Simulation summary

Formula	Space group	System	Functional	Remark	Result	lab value
RbCrF₆	R-3, no. 148	under biaxial strain of -3.6% in the (0001) plane	LDA+U	-	magnetization M 0.1 μ_B/atom	-
Ge₄Te₅(0001) surface	P-3m1, no. 164	-	r2SCAN+rVV10	-	work function 4.9 eV	-
Hf₂Pd₂GaBi	I-42d, no. 122	-	DFT-r2SCAN	-	energy offset between the first and second valence bands 0.00 eV	-
BaHfS3	Pnma	at 300 K	DFT-r2SCAN	-	third- to second-order force ratio F3/F2 in percent at classical thermal displacements 18; % of heat-carrying phonon scattering from 4ph processes 9; coherence contribution to lattice thermal conductivity in percent 17	-
CoPtPdCu	F-43m, no. 216	-	PBEsol+DMFT	-	maximum PM-phase persistent d-shell moment 1.936 Bohr magnetons; highest instantaneous on-site magnetic moment of the d electrons 2.046 Bohr magnetons	-
SrRh₂(P₂O₇)₂	P-1, no. 2	-	GW (G0W0 from r2SCAN)	-	calculated lowest direct bandgap 4.08 eV; quasiparticle weight at the valence band maximum 0.76; quasi-particle pole strength at the conduction band bottom 0.77; calculated electronic band gap Eg with SOC included 4.02 eV; calculated Eg^dir (with SOC) 4.08 eV	-
PbMgOsO₆	P312, no. 149	-	DFT-r2SCAN	-	reflectance (λ = 450 nm) 39 %; reflectance (λ = 550 nm) 30 %; reflectance (λ = 633 nm) 26 %; reflectance (λ = 650 nm) 27 %	-
BaCoSi₂(100) surface	Pmmn, no. 59	t_film = 3.9 Å	r2SCAN+rVV10	-	surface energy per unit area 1.3 J m⁻²	-
RbTlO2	R-3m	-	r2SCAN shifted to the HSE06 gap	-	real part of the refractive index at 589 nm with the electric field perpendicular to c 2.31; c-axis refractive index at 589 nm 2.17	-
LaBiScO₂	Cmcm, no. 63	-	DFT-r2SCAN	-	imaginary dielectric function ε2 (interband only) at 0.5 eV 3.8; imaginary dielectric function ε2 (interband only) at 0.75 eV 0.89; imaginary dielectric function ε2 (interband only) at 1 eV 0.36; imaginary dielectric function ε2 (interband only) at 1.25 eV 0.33; imaginary dielectric function ε2 (interband only) at 1.5 eV 0.67; imaginary dielectric function ε2 (interband only) at 2 eV 1.5	-
La₄RuSn₈	Pmm2, no. 25	-	DFT-r2SCAN	-	D(EF) with spin-orbit interaction 0.63 per eV per atom	-
Ac6WO12	R-3	-	DFT-r2SCAN	-	mn* parallel to the (001) plane 7.9 mₑ; electron effective mass along the c axis 7.0 mₑ	-
Hf₂Ni₂InBi	I-42d, no. 122	at a temperature of 300 K	DFT-r2SCAN	-	frequency at which the normalised accumulated lattice thermal conductivity reaches 50% 56 cm⁻¹; frequency at which the normalised accumulated lattice thermal conductivity reaches 90% 109 cm⁻¹	-
SrRhF6	R-3	-	DFT-r2SCAN	has imaginary modes	lowest phonon frequency ω_min (imaginary shown as negative) -34 cm⁻¹; ω_max 654 cm⁻¹; highest LO phonon frequency at Γ 654 cm⁻¹	-
LaIrP	P2₁3, no. 198	-	DFT-r2SCAN	-	enthalpy of formation -1.4 eV/atom	-
Na₆LiSc₁₄As₇S₁₄	P-3, no. 147	-	G0W0 from r2SCAN	-	G₀W₀ conduction-band complexity factor 5; smallest principal electron effective mass (G₀W₀) 0.35 mₑ; G0W0 electron effective mass along the heaviest direction 0.71 mₑ; assured Fermi surface complexity factor for electrons from G0W0 5; assured G0W0 electron DOS effective mass 1.25 mₑ	-
Cu₂ZnTiS₄	I-42m, no. 121	-	DFT-r2SCAN	-	rigidity modulus 23.8 GPa; E 65.2 GPa; Poisson ratio 0.37; density 4.06 g/cm3; hydrostatic bulk modulus 84.1 GPa; universal anisotropy index A^U 0.60	-
glassy tin-germanium-selenium (14 at.% Sn, 17 at.% Ge and 69 at.% Se)	-	-	r2SCAN+rVV10	a learned potential made the glass	density 4.52 g/cm3	-
β-Ga₂O₃	-	C_O-F_O pair	PBE0	C_O–F_O(+6) may not be converged; C_O(+5) may not be converged	E_bind (C_O⁺⁵ + F_O⁺¹ ⇌ (C_O–F_O)⁺⁶, > 0 is attractive) -1.24 eV	-
Mg₄Ir₇As₆	Im-3m, no. 229	-	PBEsol + spin-orbit coupling	-	ħω_ph at 50% of cumulative ρ(77 K) 12 meV	-
ScRu₂Ge₂	I4/mmm, no. 139	Ga_Ge, Ga doping level: 10%	DFT-HSE06	-	average DOS within approximately ±0.4 eV of the Fermi level 0.345 states/eV per atom	-
Cs2Au2CdP2	C2/m	-	r2SCANh	-	enthalpy of formation -0.5 eV/atom	-
In₃Se₄	R-3m, no. 166	-	optB86b-vdW	-	enthalpy of formation -0.5 eV/atom	-
diaspore (AlO(OH))	-	-	optB88-vdW	-	unit-cell edge length a 9.485 angstrom; unit cell dimension b 2.864 angstrom; unit-cell parameter c 4.419 angstrom	a = 9.425, b = 2.845, c = 4.401 Å (diffraction, on the paper's own axes)
ordered Nb₂Ga₀.₅Al₀.₅C	P-6m2, no. 187	-	DFT-r2SCAN	metallic, and in good metals electrons carry most of the heat	B/G ratio 1.60; longitudinal wave velocity 6.98 km s⁻¹; shear wave velocity 4.08 km s⁻¹; mean sound velocity vm 4.52 km s⁻¹; T_Debye 552 K; amorphous limit of the lattice thermal conductivity 1.4 W/(m K)	-
monoclinic Ag₂CO₃	-	at 7.5 GPa	CAM-B3LYP	-	calculated band gap Eg 5.3 eV	Ag2CO3 (monoclinic, P21/m) at ambient pressure: band gap = 2.5 eV
CaTi(BO₃)₂	R-3, no. 148	-	DFT-r2SCAN	-	rate of change of the band gap with pressure 21.9 meV/GPa; calculated dE_g/d ln V -2.71 eV; calculated dE_g^dir/d ln V -2.71 eV; hydrostatic bulk modulus 123 GPa	-
C₁₇H₁₅NO₄	P1, no. 1	-	r2SCAN+rVV10	-	Vzz at the N nucleus -2.61 ×10²¹ V/m²; EFG asymmetry parameter η at the N site 0.14; modulus of the nitrogen nuclear quadrupole coupling e²Qq/h 1.29 MHz; N NQR frequency ν_NQR (highest line) 1.01 MHz	-
Mn₂CrSbO₆	P2₁/c, no. 14	-	PBEsol+DMFT at 600 K	-	proportion of states on the magnetic ions at the poorer edge of the DMFT band gap, defined as 0 if the gap is absent or set by a broad band 54 %	-
LaPdAgZn	R3m, no. 160	-	DFT-r2SCAN	-	rigidity modulus 26.3 GPa; E 70.8 GPa; Poisson ratio 0.35; density 8.04 g/cm3; hydrostatic bulk modulus 75.7 GPa; universal anisotropy index A^U 0.13	-
ordered Cd₀.₂₅Zn₀.₇₅Se₀.₇₅Te₀.₂₅	R3m, no. 160	-	PET-MAD-S 1.6 (machine-learned potential)	doubtful	lattice thermal conductivity (κxx + κyy + κzz)/3 at 300 K 8.112 W/(m K); κ_lat ⊥ c at 300 K 8.143 W/(m K); c-axis phonon thermal conductivity κph at T = 300 K 8.051 W/(m K); average lattice thermal conductivity of the isotopically pure crystal at 300 K 8.356 W/(m K)	-
c-In₂O₃	-	C_O-Ti_In pair	DFT-HSE06	C_O–Ti_In(+7) has rearranged away from the named sites; the host may rearrange around C_O–Ti_In(+7); C_O–Ti_In(+7) may not be converged; shallow levels aren't counted	highest thermodynamically stable charge state 7 e	-